r2SCAN shifted to the HSE06 gap run on Ca5PuN4 in C2/m finished: computed onset–gap separation (E_onset − E_gap) = 0.15 eV, photon energy hν at the 10 per micron onset of direct absorption = 1.26 eV, optical absorption coefficient for vertical transitions at a wavelength of 589 nm = 15 per μm, maximum theoretical PV efficiency for a 0.5-micrometer-thick absorber (direct absorption only) = 25.6 %
RPBE run on sulvanite Cu3VS4 in P-43m (remark: the highest polar mode's) finished: frequency of the q = 0 transverse optical mode = 428 cm-1
r2SCAN run on tetragonal LaRh2Sb2 in P4/nmm finished: electric field gradient (EFG) V_zz at lanthanum nuclei = 1.76 ×10²¹ V/m², La-site field-gradient asymmetry parameter = 0.00, La quadrupolar coupling magnitude = 8.75 MHz, highest La NQR frequency = 1.88 MHz
r2SCAN+rVV10 run on rhombohedral AsP3Te4Y8 in R-3m finished: colour parameter L* = 58, a* value = 0.00, CIE 1976 b* coordinate = -4, C* = 4
r2SCAN run on rhombohedral AlBLa2Pd6 in R-3m finished: Pd quadrupolar coupling magnitude = 156 MHz, highest Pd NQR frequency = 42.3 MHz, electric field gradient (EFG) V_zz at aluminum nuclei = -4.39 ×10²¹ V/m², Al-site field-gradient asymmetry parameter = 0.00, Al quadrupolar coupling magnitude = 15.6 MHz, highest Al NQR frequency = 4.67 MHz
r2SCAN run on orthorhombic BeH12N6Na4 in Fdd2 finished: average electron effective mass = 0.49 m_0
HSEsol run on La4IrPdTe2 in P2/m, neutral C interstitial, 32-atom cell finished: electronic DOS in a window of about ±0.4 eV centered on the Fermi energy = 0.456 states/eV per atom
r2SCAN+rVV10 run on tetragonal HgI2(001)/rhombohedral Al2O3(01-12) junction finished: ideal work of separation = 0.256 J/m², d_min (film–substrate) = 3.06 Å, dipole-induced potential shift at the interface = -0.242 eV
OFR2 run on rhombohedral IPSrZr in R3m, Sr-site Na, 1 in every 7 substituted (remark: doubtful: the average over energy may be far from the value at the Fermi level itself, and can even change the other way) finished: electronic DOS in a window of about ±0.4 eV centered on the Fermi energy = 0.536 states/eV per atom
r2SCAN run on In2AsSe in R-3m finished: As quadrupolar coupling magnitude = 7.30 MHz, highest As NQR frequency = 3.65 MHz, electric field gradient (EFG) V_zz at selenium nuclei = -0.93 ×10²¹ V/m², Se-site field-gradient asymmetry parameter = 0.00
r2SCAN with HSE06 band edges run on monoclinic Al2GaN3 in Cm, N vacancy, position 2a, x/a = 0.85, y/b = 0, z/c = 0.82 (remark: further charges may be stable) finished: E(+/3+) - E_VBM = 0.63 eV, E_CBM - E(+/3+) = 4.06 eV, E(0/+) - E_VBM = 3.56 eV, E_CBM - E(0/+) = 1.12 eV, E(−/0) - E_VBM = 3.93 eV, E_CBM - E(−/0) = 0.76 eV
HSE06 run on SrBiO3 in P21/c, Bi 4f7/2 core level finished: binding energy below the valence band edge = 155.75 eV
r2SCAN run on triclinic Br2F4RuTl2 in P-1 finished: average electron effective mass = 13.00 m_0
r2SCAN+rVV10 run on CdZn2Te3 in Cc, at 300 K finished: lattice thermal conductivity κ_L of an individual 100 nm crystallite along the a axis = 2.6 W m-1 K-1, κ_L along b in a single 100 nm grain = 2.3 W m-1 K-1, grain-interior phonon thermal conductivity parallel to c at 100 nm grain size = 2.6 W m-1 K-1
SCAN run on orthorhombic SO3 (sulfur(VI) oxide) in P212121 finished: magnetic moment = 0.00 Bohr magnetons per atom
MACE-MPA-0 (machine-learned potential) run on stannite Cu2GeTe4Zn, -1.5% strain applied along the [110] axis finished: lowest ω_opt(Γ) (< 0 if imaginary) = 50.02 cm-1
r2SCAN+rVV10 run on tetragonal BiNSr4Te in I4mm (remark: without LO-TO splitting) finished: ω_max(Γ) = 317 cm-1
r2SCAN run on hexagonal AsFeMn in P-62m finished: a-axis lattice constant = 6.391 Å, lattice constant c = 3.327 Å, calculated density = 7.862 g/cm^3, average nearest-neighbour interatomic distance = 2.428 Å, shortest nearest-neighbor distance = 2.354 Å; vs measured: a = 6.263, c = 3.544 Å (diffraction)
r2SCAN run on CaC2-type ytterbium dicarbide finished: 5d-projected electron count per Yb site in the occupied bands = 1.6, 4f-projected electron count per Yb site in the occupied bands = 13.6, occupied Yb 4f band centre relative to E_F = -0.55 eV, 2p-projected electron count per C site in the occupied bands = 3.0, occupied C 2p band centre relative to E_F = -4.54 eV
r2SCAN+U run on monoclinic Br8CsNpTl2 in P2/m finished: Tl 6s PDOS at E_F (states/eV/Tl atom) = 0.27, Tl 6p PDOS at E_F (states/eV/Tl atom) = 0.024, Np 6d PDOS at E_F (states/eV/Np atom) = 0.025, Np 5f PDOS at E_F (states/eV/Np atom) = 0.060, Br 4p PDOS at E_F (states/eV/Br atom) = 0.17
r2SCAN run on cubic AlIrLi2 in F-43m, (110) surface plane finished: E_surf = 1.30 J/m²
r2SCAN run on hexagonal Al2FeZr6 in P-62m finished: Zr 4d PDOS at E_F (states/eV/Zr atom) = 1.02, Fe 3d PDOS at E_F (states/eV/Fe atom) = 0.68, Al 3p PDOS at E_F (states/eV/Al atom) = 0.35
r2SCAN run on Ba2Pd6AuP in C2/m finished: small-sphere absorption in water over the 400–700 nm range = 17 μm²/μm³, small-sphere absorption in water over the 700–1350 nm range = 5.0 μm²/μm³
r2SCAN+U run on Tl2VO3 in Pnma finished: elastic shear modulus = 8 GPa, tensile modulus = 20 GPa